Calculated properties

AgCu2O4 [P2/m] by DFT-PBEsol -> volume per atom 12.1 Å3/atom
NaTiVTe₄ (sodium titanium vanadium telluride) [P1] by r²SCAN+rVV10 -> magnetization 0.13 T, spin polarization at the Fermi level 69 %
Ti-V-Pd compound TiV₃Pd₁₂ [P4/mmm] by DFT-r2SCAN -> EFG V_zz (Ti) -0.12 ×10²¹ V/m², asymmetry parameter of the electric field gradient at Ti 0.00, absolute value of eQV_zz/h at the titanium nucleus 0.717 MHz, maximum titanium nuclear quadrupole resonance (NQR) frequency 0.154 MHz
Rb3LiMgCl6 [R-3c], neutral Cl vacancy by r²SCAN+rVV10 -> energy to create a vacancy of the most electronegative constituent 4.94 eV, M_tot(with vacancy) − M_tot(pristine) 1 Bohr magnetons
Mg-Sc-Ni compound MgSc₂Ni [P4/mmm] by MACE-MPA-0 (machine-learned potential) -> E_f -0.28 eV/atom
vacancy-ordered double perovskite SnK₂Cl₆ [Fm-3m], +2% equibiaxial strain in (001), other strain components zero by DFT (LDA) -> strain energy per atom 3.012 meV per atom, half-trace of the in-plane stress tensor (compression negative) 0.893 GPa
Ni2ScTe3 [P21/m] by r²SCAN+rVV10 -> distance between the nearest nickel and tellurium atoms 2.50 Å, distance between the nearest nickel and scandium atoms 2.74 Å
Ta-Mo-Ir compound Ta₅Mo₄Ir [P4/mmm] by DFT-r2SCAN -> 5d-projected electron count per Ta site in the occupied bands 3.9, occupied Ta 5d band center relative to the Fermi level -2.46 eV, 4d-projected electron count per Mo site in the occupied bands 5.3, occupied Mo 4d band center relative to the Fermi level -2.14 eV, 5d-projected electron count per Ir site in the occupied bands 7.9, occupied Ir 5d band center relative to the Fermi level -3.83 eV
BaIrGa [P63/mmc] by DFT-r2SCAN -> ε_2^inter(0.5 eV) 49, ε_2^inter(0.75 eV) 40, ε_2^inter(1 eV) 24, ε_2^inter(1.25 eV) 15, ε_2^inter(1.5 eV) 11, ε_2^inter(2 eV) 29
Na5Co2S5 [I4mm] by DFT-r2SCAN -> EFG V_zz (Co) 5.01 ×10²¹ V/m², asymmetry parameter of the electric field gradient at Co 0.09, absolute value of eQV_zz/h at the cobalt nucleus 50.9 MHz, maximum cobalt nuclear quadrupole resonance (NQR) frequency 10.9 MHz
Cs2AcPuO6 [Fm-3m] by r²SCAN+U -> EFG V_zz (Cs) 0.00 ×10²¹ V/m², EFG V_zz (Ac) -0.035 ×10²¹ V/m², asymmetry parameter of the electric field gradient at Ac 0.00, EFG V_zz (Pu) 0.00 ×10²¹ V/m², EFG V_zz (O) 5.23 ×10²¹ V/m², asymmetry parameter of the electric field gradient at O 0.00
bcc Nb by PET-OMAD-S (machine-learned potential) -> volume per atom 17.5 Å3/atom; vs lab value: volume = 17.98 Å³/atom (diffraction)